Calculated properties

## alpha-quartz SiO2 [P3221], B on Si's site next to Ga on Si's site
hybrid DFT (HSE06) results
(-/2-) level relative to the valence band maximum: 3.64 eV
(-/2-) level's depth below the conduction band minimum: 4.14 eV

## hexagonal MoS2(0001) grown on PbTi3O7(001)
r2SCAN+rVV10 results
interface separation energy: 0.302 J/m²
shortest interfacial contact distance: 2.79 Å
interface dipole: -0.139 eV

## magnetoplumbite-type PbGa12O19
DFT (r2SCAN) results
me*: 0.39 m0

## Sr4Pt3Ga [Pmm2]
DFT (r2SCAN) results
formation energy: -0.81 eV atom⁻¹

## RhPdGe2 [Pmc21]
DFT (r2SCAN) results
stiffness coefficient c11: 160 GPa
stiffness coefficient c12: 129 GPa
stiffness coefficient c13: 147 GPa
stiffness coefficient c22: 229 GPa
stiffness coefficient c23: 106 GPa
stiffness coefficient c33: 264 GPa

## TlMo2O2Cl7 [Pmmn]
r2SCAN+U+rVV10 results
O a-axis RMS displacement at 298 K: 0.196 Å
square root of the b-axis mean-square displacement of O at 298 K: 0.163 Å
root-mean-square displacement of oxygen along the c axis at 298 K: 0.154 Å
Cl a-axis RMS displacement at 298 K: 0.150 Å
square root of the b-axis mean-square displacement of Cl at 298 K: 0.158 Å
root-mean-square displacement of chlorine along the c axis at 298 K: 0.176 Å

## HfVPt2 [Imma]
r2SCAN+SOC results
V/N: 16.4 Å^3/atom

## Y4AlSiO8N [P21/c]
DFT (r2SCAN) results
DOS effective mass md* of the conduction band: 0.57 m0
NC (300 K): 1.1e+19 cm^-3
spacing of the two lowest CBs: 0.55 eV
hole mass: 4.5 m0
density of states effective mass of holes: 9.5 m0
VB effective density of states at room temperature: 7.3e+20 cm^-3

## Ca3Cu6Ga2 [Im-3m]
DFT (r2SCAN) results
interband ε2 at 0.5 eV: 71
interband ε2 at 0.75 eV: 39
interband ε2 at 1 eV: 20
interband ε2 at 1.25 eV: 19
interband ε2 at 1.5 eV: 21
interband ε2 at 2 eV: 13

## AgNiInF6 [P-31c]
r2SCAN+U results
root-mean-square displacement of fluorine along the c axis at 298 K: 0.159 Å
root mean square atomic displacement (F, ⊥ c, 298 K): 0.135 Å

## Ba4Te3Se [Cmmm], n-type carriers
HSE06 + SOC results
S at carrier concentration 1e+18 cm⁻³ and T = 900 K: -631 μV/K
S at carrier concentration 1e+19 cm⁻³ and T = 900 K: -434 μV/K
S at carrier concentration 1e+20 cm⁻³ and T = 900 K: -241 μV/K
S at carrier concentration 1e+21 cm⁻³ and T = 900 K: -86 μV/K

## TaReNiB2 [Imm2], (1 1 0)-oriented surface, non-spin-polarized
DFT-PBEsol results
surface formation energy: 3.42 J/m²

## CdBeS2 [P-4m2], n-type carriers
HSE06 + SOC results
(PF/τ)_max (300 K): 2.0 ×10¹⁰ W/(m K² s)
(PF/τ)_max (600 K): 5.6 ×10¹⁰ W/(m K² s)
(PF/τ)_max (900 K): 10 ×10¹⁰ W/(m K² s)

## SiC(11−20) (4H structure) with an AgMg(110) overlayer
r2SCAN+rVV10 results
interface spacing: 2.02 Å

## C14H12N2O4 [P-1], +1.6% biaxial strain parallel to (001)
HSE06+D3 results
V/N: 9.5 Å^3/atom
measured: unstrained C14H12N2O4 (P-1): volume 9.71 Å³/atom (173 K, diffraction)

## Rh2O3(III)-type indium(III) oxide, n-type carriers
HSE06 + SOC results
(PF/τ)_max (300 K): 1.9 ×10¹⁰ W/(m K² s)
(PF/τ)_max (600 K): 5.2 ×10¹⁰ W/(m K² s)
(PF/τ)_max (900 K): 9.4 ×10¹⁰ W/(m K² s)